1. GeTe(11-20) (R3m) covered by NdAlO3(11-20) (R-3c): r2SCAN+rVV10 W_sep 0.61 J/m², shortest distance across the interface 2.01 angstrom, interfacial dipole energy -0.51 eV
2. IrSiS (space group P2_1, monoclinic): r²SCAN electron effective mass at 5° from the normal to the bc plane 1.0 m₀, electron effective mass along a direction 5° from [001] 2.6 m₀, electron effective mass along b 3.6 m₀
3. Pd4La2P3 (space group I-4m2, tetragonal): mBEEF DOS within ~0.2 eV of EF 0.232 states/eV per atom
4. Bi2Sb4STe8 (space group Cm, monoclinic), 2D form, 1 ML: r2SCAN+D3(BJ) cleaving energy 0.31 J/m²
5. Ga5Ir3Ac2 (space group Ibam, orthorhombic): r²SCAN modulus of rigidity (G) 51 GPa, Young's modulus (Y) 134 GPa
6. rock-salt RbBr: r2SCAN0 calculated bandgap 6.48 eV [measured: band gap 7.4 eV (rocksalt)]
7. BeCu on AlN(000-1): r2SCAN with HSE06 band edges (remark: this method failed its lab check) electron injection barrier 2.63 eV, hole injection barrier 2.98 eV
8. La3O4Br (space group P4/mmm, tetragonal): MACE-MPA-0 (machine-learned potential) heat of formation -3.42 eV/atom
9. Ca3AgAl3Ge2 (space group P-62m): r²SCAN λ⟨ω²⟩ (r2SCAN, with any SOC correction) 98 meV², electron-phonon-coupling-weighted log-average phonon energy 20.0 meV
10. YRbTe2 (space group P-3m1, trigonal): MACE-MPA-0 (machine-learned potential) softest optical mode frequency at q = 0 (negative if unstable) 48.40 cm^-1
11. HgPbBr4 (space group C2/m, monoclinic): r2SCAN+rVV10 convex hull distance ΔE_hull 46 meV/atom, atomization energy per atom 2.38 eV/atom, density ρ 6.23 g cm⁻³, ΔEf with SOC -0.701 eV/atom
12. Ca4Al6O16S (space group I-4, tetragonal): r²SCAN cell volume per atom 14.7 Å³/atom [measured: Ca4Al6O16S (I23): volume 14.37 Å³/atom (diffraction)]
13. MgMoN2(10-12) (P6_3/mmc)/Al2O3(100) (C2/m) interface: r2SCAN+rVV10 with HSE06 band edges VBO (MgMoN2 − Al2O3) 3.17 eV, CBO (MgMoN2 − Al2O3) -2.19 eV
14. MoMgO4 (space group Cmcm, orthorhombic): r²SCAN hole Fröhlich coupling constant 2.85, hole polaron stabilization energy 215 meV, polaron-renormalised hole mass 2.9 m₀, ⟨ħω_LO⟩ 72 meV
15. interface between MoB and Ge(111): r²SCAN interface energy per unit area 1.60 J/m²
16. V4Bi6CaO20 (space group P-1, triclinic), Bi_{Ca}, growth conditions giving the lowest defect formation energy: r2SCAN with HSE06 band edges (remark: further charges may be stable) formation energy (charge +1, Fermi level at VBM) -2.81 eV, formation energy (charge 0, Fermi level at VBM) 0.21 eV
17. C28H8F10S4 (space group P-1, triclinic): r2SCAN+rVV10 CBM effective mass 1.20 m₀
18. PbSO3 (space group P2_1/m, monoclinic), hole-type charge carriers: r2SCAN with spin–orbit coupling largest ratio of power factor to scattering time at 300 K 8.3 ×10¹⁰ W/(m K² s), largest ratio of power factor to scattering time at 600 K 21 ×10¹⁰ W/(m K² s), largest ratio of power factor to scattering time at 900 K 36 ×10¹⁰ W/(m K² s)
19. (001) InIrO4 surface (space group P2/c, monoclinic), thickness t = 5.3 Å: HSE surface ionisation energy 6.60 eV
20. BaGeTeO6 (space group P-6c2, hexagonal), Te_{i}: HSE (+4/+3) transition level above the valence band 0.87 eV, (+4/+3) transition level below the conduction band 4.08 eV, (+3/+2) triple donor level above the valence band 1.19 eV, (+3/+2) triple donor level below the conduction band 3.75 eV, (+2/+1) double donor level above the valence band 3.03 eV, (+2/+1) double donor level below the conduction band 1.91 eV
21. Mg2ScTaN4 (space group P2/m): r²SCAN conduction-band density-of-states effective mass 0.46 m₀, electron effective density of states (Nc) at 300 K 7.8e+18 per cm³, energy separation to the next conduction band 2.14 eV, hole effective mass mh* 0.62 m₀, valence-band density-of-states effective mass 0.87 m₀, effective density of states in the valence band at 300 K 2e+19 per cm³
22. Nb2MnS6 (space group C2/m, monoclinic): r2SCAN+rVV10 phonon free energy Fph(50 K) 46 meV/atom, phonon free energy Fph(100 K) 44 meV/atom, phonon free energy Fph(200 K) 32 meV/atom, phonon free energy Fph(298 K) 11 meV/atom, phonon free energy Fph(600 K) -94 meV/atom, phonon free energy Fph(1000 K) -292 meV/atom
23. TaZrHf2N4 (space group P2/m, monoclinic): r²SCAN real part ε1 of the complex permittivity for 633 nm light -20, Im(ε) at 633 nm 5.6
24. ordered Mg0.5Cd0.5SiP2 (space group I-4, tetragonal), Al_{Si}, Wyckoff 2d, x = 0, y = 0.5, z = 0.75: HSE (remark: further charges may be stable) (+1/−1) transition level above the valence band 0.36 eV, (+1/−1) transition level below the conduction band 1.75 eV
25. ZnBaF4 (space group Pnma, orthorhombic): r²SCAN closest Zn–F contact distance 1.95 angstrom, closest Ba–F contact distance 2.65 angstrom
26. Zn5Pt2Rh (space group I4/mmm, tetragonal): r²SCAN D(EF) with spin-orbit interaction 0.25 per eV per atom, atomization energy per atom with SOC 3.33 eV/atom
27. Mg6Ir (space group Cmcm): r²SCAN wavelength of the dip in reflectivity 530 nm, dip reflectivity R_dip 63 %
28. ordered Mg0.5Cd0.5O (space group I-42d, tetragonal), under 12 GPa: r²SCAN softest optical mode frequency at q = 0 (negative if unstable) 112.6 cm^-1, mean high-frequency relative permittivity 4.020, long-wavelength refractive index n∞ averaged over polarisation directions 2.005, double refraction (ne − no) 0.016
29. ErFeO3 (space group Pnma), at 600 K: r2SCAN+U cutoff frequency for 50% of the phonon heat transport in 100 nm grains 71 cm^-1, cutoff frequency for 90% of the phonon heat transport in 100 nm grains 348 cm^-1
30. quartz-type BAsO4, n-type conduction: r2SCAN with spin–orbit coupling Seebeck coefficient S at T = 600 K and doping concentration 1e+18 cm⁻³ -523 uV/K, Seebeck coefficient S at T = 600 K and doping concentration 1e+19 cm⁻³ -327 uV/K, Seebeck coefficient S at T = 600 K and doping concentration 1e+20 cm⁻³ -148 uV/K
31. Co12Ti2P7 (space group P-6, hexagonal): r²SCAN modulus of rigidity (G) 112 GPa, Young's modulus (Y) 290 GPa
32. CsCl-type AgSc: MS2 heat of formation -0.29 eV/atom [measured: formation enthalpy -52.5 kJ/mol]